Within r2SCAN, AcPd2B (Cmcm) is found to have a volume of 21 Å³ per atom.

Within PBEsol, YTl (R-3m) is found to have an elastic constant C33 of 116.3 GPa, an elastic constant C44 of 19.26 GPa, a Poisson's ratio (Hill average) of 0.347, a longitudinal speed of sound in a polycrystal of 3.161 km/s, a transverse speed of sound in a polycrystal of 1.529 km/s and an elastic Debye temperature of 172.7 K.

BaGdLuO4 (Cmcm) was studied in r2SCAN, where its density equals 7.89 g/cm³, its energy above competing phases equals 39 meV/atom and its cohesive energy equals 6.60 eV/atom.

Within PBEsol, Hf4CN3 (C2/m) is found to have a density of states within about 0.4 eV of the Fermi level of 0.253 states/eV per atom.

ordered KBr0.5Cl2.5 (R-3m) was studied in r2SCAN+rVV10, where its formation energy equals -1.2 eV per atom.

Within r2SCAN, LaY3Be2O8 (P21) is found to have a net magnetic moment of 0.0 μB per atom.

Within r2SCAN, TaOCl3 (P42/mnm) is found to have an electronic permittivity of 3.53, a lowest optical vibration of 20 cm⁻¹, a highest vibration at Γ, with the longitudinal shift of 814 cm⁻¹, a largest principal refractive index of 2.02 and a largest principal Born charge of Ta of 9.67 e.

BaRuRhSb2 (P4/nmm) was studied in r2SCAN, where its density equals 7.78 g/cm³, its energy above competing phases equals 55 meV/atom, its cohesive energy equals 4.42 eV/atom and its states at Fermi level equals 0.56 per eV per atom.

Cu2WTe4 (I-42m) was studied in r2SCAN+rVV10, where its density equals 7.01 g/cm³, its energy above competing phases equals 34 meV/atom and its cohesive energy equals 3.87 eV/atom.

TiMnSnSb (P3m1) was studied in r2SCAN+rVV10, where its formation energy equals -0.2 eV per atom.

ordered Rb0.5Na0.5YO2 (P2/m) was studied in r2SCAN, where its volume equals 16 Å³ per atom.

a crystal of GaAs grown at anion share 0.65 and a temperature of 900 °C, with beryllium doping of 10^20 per cm³ was studied in VASP (PBEsol with hybrid band edges), where its log10 of the holes per cm³ equals 19.99, its acceptor level equals 0.0202 eV and its supersaturation equals -0.163 eV.

PaPtGa (P-62m) was studied in PBEsol, where its density equals 14.29 g/cm³ and its states at Fermi level equals 1.37 per eV per atom.

In the lab, RbClO4 (Pnma) shows a volume of 16.82 Å³/atom (diffraction). Within r2SCAN, RbClO4 (P42/nmc) is found to have a volume of 17 Å³ per atom.

BaNb4O6 (P4/mmm) was studied in r2SCAN with the coupling to phonons, where its Sommerfeld coefficient γ in r2SCAN equals 6.64 mJ/(mol K²).

ordered W0.25Mo0.75S0.25Te1.75 (Pm) was studied in PBE+D3(BJ), where its density of states within about 0.4 eV of the Fermi level equals 0.340 states/eV per atom.